formula & space group & lab value & functional & theoretical minimum direct band gap [eV] \\
\hline
spinel Y$_2$MgS$_4$ & - & - & HSE06 hybrid DFT & 2.78 \\
orthorhombic germanium monosulfide & - & smallest direct gap 1.6 eV (single crystal, room-temperature absorption) & HSE06 hybrid DFT & 1.71 \\
orthorhombic Li$_2$PO$_2$N & Cmc2$_1$ & - & HSE06 hybrid DFT & 7.60 \\
NaGeReO6 & P312 & - & HSE06 hybrid DFT & 3.12 \\